Calculated properties

rocksalt stannous telluride (Fm-3m)
functional: r2SCAN+rVV10
atomic volume: 32 Å^3/atom
observed: volume 31.55 Å³/atom (diffraction)